First-principles data

[HSE06 hybrid DFT] Cs3LaY2Se6 in C2/m: calculated band gap = 2.73 eV
[HSE06 hybrid DFT] molybdenum(IV) telluride (MoTe2) in P-6m2, #187, under an applied pressure of 2 GPa: calculated band gap = 1.10 eV [experiment: MoTe2 (2H, P63/mmc) at ambient pressure: band gap = 1.0 eV]
[r2SCAN+rVV10] Hg2SrCl6 in C2/m, #12: calculated band gap = 2.59 eV
[HSE06 hybrid DFT] c-boron nitride: calculated band gap = 5.80 eV [experiment: band gap = 6.4 eV (cubic)]